Simulation summary

With PET-MAD-S 1.6+D3(BJ) (machine-learned potential), we obtain for ZnN₆ (space group C2, no. 5) a volume per atom of 13.9 Å³/atom.
Calculations on delafossite LaCuO₂ (space group R3̄m, no. 166) ((0001) in-plane biaxial strain of +2.4%) with PET-OMAD-S (machine-learned potential) yield a volume per atom of 18.4 Å³/atom. As measured, unstrained LaCuO2 (R-3m) has a volume of 18.10 Å³/atom (diffraction).
Calculations on BiS2 (space group C2/m) with vdW-DF-cx yield a volume per atom of 23.3 Å³/atom.
With r²SCAN, we obtain for YRu2RhB2 (space group Cmmm) a volume per atom of 13.1 Å³/atom.
With r²SCAN, we obtain for Nb₃VO₈ (space group Cm, no. 8) a volume per atom of 13.2 Å³/atom.
Calculations on LaPtGe2 (space group Cmcm) with r²SCAN+SOC yield a volume per atom of 21.1 Å³/atom.
With r²SCAN, we obtain for TiWN2 (space group P41) a volume per atom of 9.8 Å³/atom.
With r²SCAN+rVV10, we obtain for HgSn2Bi2 (space group P4/mbm) a volume per atom of 29.9 Å³/atom.
Calculations on C₁₂H₁₂N₁₀O₁₀S₂Zn (space group P1̄, no. 2) with r²SCAN+rVV10 yield a volume per atom of 10.6 Å³/atom. Experiment gives it a volume of 10.98 Å³/atom (293 K, diffraction).
With r²SCAN+rVV10, we obtain for NaPb2InCl6 (space group R3) a volume per atom of 29.0 Å³/atom.
Calculations on NiAs-type chromium(II) selenide (space group P6₃/mmc, no. 194) with r²SCAN (remark: not the ground state) yield a volume per atom of 19.3 Å³/atom. Experiment gives CrSe (P63/mmc) a volume of 17.97 Å³/atom (diffraction).
With r²SCAN, we obtain for YReN3 (space group Pnma) a volume per atom of 11.5 Å³/atom.
With OFR2, we obtain for Sr2BiNbO6 (space group C2/m) a volume per atom of 14.6 Å³/atom.
With LDA, we obtain for KCa₂Cd₂As₃ (space group R3̄m, no. 166) a volume per atom of 27.1 Å³/atom.
With PBEsol, we obtain for Co₂Ni₂PtAl₅ (space group P2/m, no. 10) a volume per atom of 12.1 Å³/atom.
With r²SCAN, we obtain for SrCa₆ (space group R3̄, no. 148) a volume per atom of 44.8 Å³/atom.
Calculations on ScGaAl (space group P63/mmc) with r²SCAN yield a volume per atom of 17.7 Å³/atom.
With PBEsol, we obtain for Cd2Sn2BiAs3 (space group C2) a volume per atom of 30.0 Å³/atom.
With r²SCANh, we obtain for C15 ZrZn2 (space group Fd-3m) a volume per atom of 16.6 Å³/atom. When ZrZn2 (Fd-3m) is measured, the volume is 16.86 Å³/atom (diffraction).
Calculations on CaZr₂Ir₂ (space group I4/mmm, no. 139) ((001) in-plane biaxial strain of -3%) with r²SCAN yield a volume per atom of 21.7 Å³/atom.
Calculations on HfNiRhSn (space group F4̄3m, no. 216) with r²SCAN yield a volume per atom of 16.1 Å³/atom.
Calculations on Cs2UI6 (space group P-3m1) with PBEsol yield a volume per atom of 44.6 Å³/atom.
With PET-MAD-S 1.6 (machine-learned potential), we obtain for Pd₈TeS (space group P4̄, no. 81) a volume per atom of 16.1 Å³/atom.
With PET-OMat-S (machine-learned potential), we obtain for Li₂HgSiSSe₃ (space group P1, no. 1) (P1 ordering, 50% unlike pairs) a volume per atom of 23.9 Å³/atom.
With r²SCAN+rVV10, we obtain for Na₂In₂SeS₃ (space group C2, no. 5) a volume per atom of 26.5 Å³/atom.
With PBEsol, we obtain for stannite Cu₂ZnGeTe₄ (under uniaxial strain of -4.5% in the [110] direction) a volume per atom of 26.1 Å³/atom.
Calculations on tetrafluorophosphorane (PHF₄) (space group Cmcm, no. 63) with r²SCAN+rVV10 yield a volume per atom of 11.9 Å³/atom.
Calculations on MgAu3Zn2 (space group P4/mmm) with r²SCAN yield a volume per atom of 16.2 Å³/atom.
Calculations on BiAuS₂ (space group P2/c, no. 13) with r²SCAN+rVV10 yield a volume per atom of 26.6 Å³/atom.
With r²SCAN, we obtain for WFeB (space group Pnma, no. 62) a volume per atom of 10.5 Å³/atom.
Calculations on V5Ag (space group P2/m) with PET-MAD-S 1.6 (machine-learned potential) yield a volume per atom of 14.0 Å³/atom.
Calculations on Rb8PaO6 (space group R-3) with r²SCAN+rVV10 yield a volume per atom of 29.9 Å³/atom.